First-principles data

## Ba6Bi3IBr2 (C2/m)
r2SCAN results
remark: without LO-TO splitting
highest zone-center phonon frequency: 105 cm⁻¹

## Rb2AuCl (R3m)
PET-OMat-S (machine-learned potential) results
remark: without LO-TO splitting
highest zone-center phonon frequency: 107 cm⁻¹

## K3AuSn4 (Pmmn)
r2SCAN results
remark: without LO-TO splitting
highest zone-center phonon frequency: 182 cm⁻¹

## barium titanium trisulfide (BaTiS3) (C2/m)
r2SCAN results
remark: without LO-TO splitting
highest zone-center phonon frequency: 413 cm⁻¹
measured: BaTiS3 (hexagonal room-temperature phase, P63cm): highest zone-centre phonon = 385 cm⁻¹ (300 K, polarized Raman)

## PbSbNO2 (Ima2)
LDA results
remark: without LO-TO splitting
highest zone-center phonon frequency: 780 cm⁻¹

## ZrTaPd10 (C2/m)
r2SCAN results
remark: without LO-TO splitting
highest zone-center phonon frequency: 217 cm⁻¹

## gallium orthoniobate (GaNbO4) (C2/m), ε_biax = +1.5% in the (001) plane, all other strains zero
r2SCAN results
remark: without LO-TO splitting
highest zone-center phonon frequency: 898 cm⁻¹

## MgBiO3 (R-3), -1% biaxial strain in the (10-10) plane
HISS results
remark: without LO-TO splitting
highest zone-center phonon frequency: 683 cm⁻¹

## Ga2BP3 (P3m1)
LDA results
remark: without LO-TO splitting
highest zone-center phonon frequency: 728 cm⁻¹

## Y2MgZrO6 (P2_1/c)
r2SCAN results
remark: without LO-TO splitting
highest zone-center phonon frequency: 684 cm⁻¹

## KNa4CuO2Se (P4/mmm), +3% strain along the [001] axis, no transverse cell relaxation
r2SCAN results
remark: without LO-TO splitting
highest zone-center phonon frequency: 627 cm⁻¹

## Ir3PbB (R-3m)
MACE-MPA-0 (machine-learned potential) results
remark: without LO-TO splitting
highest zone-center phonon frequency: 523 cm⁻¹